Simulation summary

At the DFT (r2SCAN) level, TiSb (space group P2₁3, No. 198) (at the lattice parameters of ZrSb) shows a Poisson's ratio from the Hill-averaged bulk and shear moduli of 0.252, a polycrystalline longitudinal sound velocity of 3.852 km/s, a transverse elastic wave velocity in the polycrystal of 2.217 km/s and a Debye temperature Θ_D from the average sound velocity of 258.4 K.
According to DFT-LDA, CsCl-type CsI (space group Pm3̄m, No. 221) (at 2 gigapascals) has a Poisson's ratio from the Hill-averaged bulk and shear moduli of 0.276, a polycrystalline longitudinal sound velocity of 2.876 km/s, a transverse elastic wave velocity in the polycrystal of 1.601 km/s and a Debye temperature Θ_D from the average sound velocity of 156.4 K. Experimentally, CsI (CsCl structure, Pm-3m) at ambient pressure has a transverse speed of sound of 1.267 km/s (polycrystal, derived from elastic constants and density, VRH average). Experimentally, CsI (CsCl type, Pm-3m) at ambient pressure has a longitudinal speed of sound of 2.225 km/s (286 K, Hill average of single-crystal elastic constants, ultrasonic pulse) and a Debye temperature of 127 K (298 K). Experimentally, CsI (Pm-3m) at ambient pressure has a Poisson's ratio of 0.265 (isotropic value compiled from measured elastic data).
According to DFT (r2SCAN), Fe₄PdPtB₄ (space group P4/m, No. 83) has a Poisson's ratio from the Hill-averaged bulk and shear moduli of 0.288, a polycrystalline longitudinal sound velocity of 6.096 km/s, a transverse elastic wave velocity in the polycrystal of 3.327 km/s and a Debye temperature Θ_D from the average sound velocity of 515.1 K.
At the DFT (r2SCAN) level, Co₄Fe₂AlGa (space group Pmmn, No. 59) (superlattice period 2 + 2) shows a Poisson's ratio from the Hill-averaged bulk and shear moduli of 0.261, a polycrystalline longitudinal sound velocity of 6.586 km/s, a transverse elastic wave velocity in the polycrystal of 3.746 km/s and a Debye temperature Θ_D from the average sound velocity of 551.4 K.
According to DFT (PBEsol), VCu₃ (space group P6₃/mmc, No. 194) (remark: not the ground state) has a Poisson's ratio from the Hill-averaged bulk and shear moduli of 0.334, a polycrystalline longitudinal sound velocity of 5.415 km/s, a transverse elastic wave velocity in the polycrystal of 2.705 km/s and a Debye temperature Θ_D from the average sound velocity of 394.7 K.
According to DFT (r2SCAN), TaSb (space group P2₁3, No. 198) has a Poisson's ratio from the Hill-averaged bulk and shear moduli of 0.310, a polycrystalline longitudinal sound velocity of 4.394 km/s, a transverse elastic wave velocity in the polycrystal of 2.304 km/s and a Debye temperature Θ_D from the average sound velocity of 283.3 K.
At the DFT (r2SCAN) level, Ta2RuCo3Ni2 (space group Cmmm) shows a Poisson's ratio from the Hill-averaged bulk and shear moduli of 0.276, a polycrystalline longitudinal sound velocity of 5.643 km/s, a transverse elastic wave velocity in the polycrystal of 3.141 km/s and a Debye temperature Θ_D from the average sound velocity of 449.2 K.